Simulation summary

At the DFT-r2SCAN level, La2Ni4AgGe3 (space group P-4m2) shows a bare intraband plasma frequency ħω_p of 3.94 eV, a minimum unscreened plasma energy over polarizations of 2.98 eV, a lowest plasmon energy of 14.13 eV, a −ε1/ε2 at 633 nm of 0.11, an opaque-surface solar absorptance α_sol of 44 % and a visible light transmission (VLT) through a 10 nm film of 30 %.
At the DFT-r2SCAN level, the calcium platinum gallium germanide Ca₂Pt₄GaGe₃ (space group No. 115) shows a hyperbolic window width of 0.00 eV and an interband ε2 averaged over 800–2500 nm of 42.
At the r2SCAN with spin–orbit coupling level, Cs₃Bi(AsO₄)₂ (space group No. 164) shows a valence-band spin splitting of 0.00 meV, a spin-splitting parameter α of the valence band of 0.00 eV Å, a spin-orbit-induced spin splitting in the conduction band of 0.00 meV and a spin-splitting coefficient α for conduction electrons of 0.00 eV Å.
According to OFR2, a neutral copper antisite on the aluminum site (Cu_Al) (next to 4 Al and 8 Cu) in Cu-Ga-Al compound Cu₇GaAl₄ (space group No. 2) (24 atoms per supercell) has a density of states within about 0.4 eV of the Fermi energy of 0.234 states/eV per atom.
At the DFT-r2SCAN level, the hafnium niobium antimonide HfNbSb (space group No. 59) shows an Im ε_inter at ħω = 3 eV of 16 and an Im ε_inter at ħω = 5 eV of 10.
According to DFT-r2SCAN, a (101) slab of Zr-Ti-Zn compound Zr₂TiZn₃ (space group No. 123) (Zn termination above Zr) has an isotropic surface stress f (tensile positive) of 2.3 N/m.
At the DFT-r2SCAN level, Ta4BS5 (space group C2/m) shows an average atomic basin volume of tantalum from Bader analysis of 12.5 Å3, an average atomic basin volume of boron from Bader analysis of 12.0 Å3 and an average atomic basin volume of sulfur from Bader analysis of 22.7 Å3.
According to DFT-HSE06, a (100) slab of Ti-Co-Pd compound Ti₂Co₂Pd (space group No. 127) (film thickness 6.7 Å) has a theoretical band gap Eg of 0.0 eV.
At the DFT-r2SCAN level, MnIn2PuO8 (space group Cmmm) shows a magnetization M of 0.4 Bohr magnetons per atom.
According to r2SCAN+U, Ca₃Fe₂Ge₃O₁₂ (space group No. 230) has a first-neighbor distance r(Ge–O) of 1.77 angstrom, a first-neighbor distance r(Fe–O) of 2.03 angstrom and a first-neighbor distance r(Ca–O) of 2.39 angstrom.
At the DFT-r2SCAN level, the calcium–vacancy complex (Ca_Al–V_Al) in α-aluminum oxide (space group No. 167) (remark: Ca_Al–v_Al(0) can rearrange into a lower defect; Ca_Al–v_Al(-1) can rearrange into a lower defect; Ca_Al–v_Al can rearrange into a lower defect) shows a transition level ε(0/−) measured from the VBM of 0.99 eV.
At the DFT-r2SCAN level, CoIr6Pt (space group C2/m) shows a bulk modulus B of 337 GPa.
According to DFT-r2SCAN, BaSi₄O₉ (space group No. 188) (temperature: 300 K) has a third- to second-order force ratio F3/F2 in percent at classical thermal displacements of 12, a percentage share of four-phonon interactions in the scattering of heat-conducting phonons of 10 and an off-diagonal contribution to lattice thermal conductivity in percent of 11.
According to r2SCAN+rVV10, RbP5 (space group Pmc21) has a slope of Eg versus pressure of -27.6 meV/GPa, a theoretical ∂Eg/∂(ln V) of 0.64 eV, a theoretical derivative of the smallest direct gap with respect to ln V of -0.13 eV and an incompressibility K of 23.3 GPa.
At the r2SCAN+U level, Sr₁₆Co₂Fe₆Mo₈O₄₅ (space group No. 1) (remark: One compound that might be among its lowest competing phases, Sr20CoFe9Mo10O60 (from the Materials Project, space group P-1, with 200 atoms in its primitive cell), went uncalculated, so the energy above the hull may be too low) shows an energy above the ground-state hull of 64 meV per atom.
At the DFT-r2SCAN level, PaNF (space group No. 166) shows an average Bader charge of Pa of 2.51 e, an average Bader charge of N of -1.68 e and an average Bader charge of F of -0.82 e.